Simulation summary

Ni₂FeSbO₆ (R3) was studied in r2SCAN+U, where its computed Eg (direct) equals 2.55 eV. Within r²SCAN, Hf₂Pt₉Ga (P4/mmm) is found to have a 400–700 nm absorption cross section per volume of a sphere in water in the small-particle limit of 8.1 μm²/μm³ and a 700–1350 nm absorption cross section per volume of a sphere in water in the small-particle limit of 2.5 μm²/μm³. Within HSE, HfNi4Zn2Ge (P4/mmm) is found to have a C33 of 216.3 GPa, a C44 of 74.10 GPa, a Hill-averaged Poisson ratio of 0.338, a longitudinal sound velocity vl (polycrystalline) of 4.906 km/s, an isotropic aggregate VS of 2.425 km/s and a θD from the mean sound velocity of 345.7 K. Rb₂TeI₂Br₄ (I4/mmm) was studied in r2SCAN+rVV10 shifted to the HSE06 gap, where its computed onset energy in excess of the band gap Eg equals 0.53 eV, its optical absorption edge at 10 μm⁻¹ (direct transitions only) equals 2.56 eV, its α_dir(589 nm) equals 0.00 per μm and its ideal solar cell efficiency for a 0.5 μm thick absorber with direct absorption only equals 10.0 %. The 193Ir Mössbauer spectrum of FeRh₆Ir₅ (Immm) was studied in r²SCAN, where its site-averaged isomer shift δIS (rel. to Ir metal) equals 0.53 mm/s. Within GGA-PBEsol, Mg₂HgSSe₂ (Cmc2₁) is found to have a volume per atom of 25.8 Å³/atom. Within PET-OMat-S (machine-learned potential), CaAu₂O₄ (I4₁/a) is found to have a volume per atom of 13.5 Å³/atom. When it is measured, the volume is 12.86 Å³/atom (diffraction). amorphous Zr₀.₃₉Ti₀.₃₅Si₀.₂₆Ox was studied in r2SCAN with HSE06's shift (remark: a learned potential made the glass), where its computed Tauc gap equals 4.520 eV and its refractive index at 633 nm equals 2.048. YGeTaO6 (P312) (-3% biaxial strain in the (0001) plane, other dimensions held) was studied in r²SCAN, where its median ħω of optical transitions equals 10.09 eV, its strain energy Es equals 36.50 meV per atom and its average in-plane stress (σxx + σyy)/2 (tensile > 0) equals -16.45 GPa. Ca₂BiVO₆ (Cmc2₁) was studied in r2SCAN shifted to the HSE06 gap, where its RI (long-wavelength limit) equals 2.01, its clamped-ion dielectric permittivity ε(∞) equals 4.04, its refractive index at 589 nm equals 2.06, its long-wavelength birefringence equals 0.095, its birefringence Δn at 589 nm equals 0.106 and its Abbe number Vd equals 26. Within GGA-PBEsol, NiCoSi₄ (R3̄m) is found to have a density of electronic states g(E) within roughly 0.4 eV on either side of the Fermi level of 0.205 states/eV per atom. Within r2SCAN+U, MgNiSiO₄ (Pnma) is found to have an elastic stiffness constant C11 of 222 GPa, an elastic stiffness constant C12 of 93.3 GPa, an elastic stiffness constant C13 of 90.1 GPa, an elastic stiffness constant C22 of 251 GPa, an elastic stiffness constant C23 of 87.7 GPa and an elastic stiffness constant C33 of 343 GPa. fcc Pt(110) on a tetragonal Ag₂BaGeS₄(100) substrate was studied in r2SCAN+rVV10 (remark: this method failed a lab check: work of separation), where its ideal work of separation equals 1.71 J/m². Within r2SCAN+rVV10 shifted to the HSE06 gap, RbHCl (P21/c) is found to have an optical absorption edge at 1 μm⁻¹ (direct transitions only) of 6.65 eV, a computed onset energy in excess of the band gap Eg of 0.03 eV, an optical absorption edge at 10 μm⁻¹ (direct transitions only) of 6.88 eV, an α_dir(589 nm) of 0.00 per μm and an ideal solar cell efficiency for a 0.5 μm thick absorber with direct absorption only of 0.0 %. Ca2Sn3O8 (P63mc) (at 300 K) was studied in r²SCAN, where its κ_lat equals 6.4 W/mK, its isotopically pure lattice thermal conductivity equals 6.5 W/mK, its κL at 100 nm grain size equals 4.0 W/mK, its lattice thermal diffusivity equals 2.8 mm²/s, its constant-volume heat capacity equals 2.26 MJ/(m³ K) and its anharmonic phonon linewidth as a percentage of phonon frequency (weighted by heat capacity) equals 1.5. La3Ni2 (C2/m) was studied in r²SCAN, where its modulus of rigidity equals 12.5 GPa, its Young's modulus equals 34.1 GPa, its transverse contraction ratio equals 0.36, its density equals 6.81 g/cm^3, its modulus of hydrostatic compression equals 39.9 GPa and its universal elastic anisotropy (AU) equals 1.4.